First-principles data

formula; space group; expt.; functional; result
BaSiN2; I-42d; BaSiN2 (Cmce): volume = 15.09 Å³/atom (150 K, diffraction); PBEsol; average volume per atom 14.2 Å^3/atom
C22H13IO2; P-1; -; r2SCAN+rVV10 shifted to the HSE06 gap; "zero-frequency electronic refractive index 1.87; ion-clamped dielectric constant 3.48; n at 589 nm 1.94; birefringence Δn at long wavelengths 0.218; birefringence Δn at 589 nm 0.261; νd 16"
Na2TlGa3I6; C2/m; -; r2SCAN+rVV10; enthalpy of formation -0.73 eV/atom
La2CoAgN; P4/mmm; -; r2SCAN; bulk modulus B0 91 GPa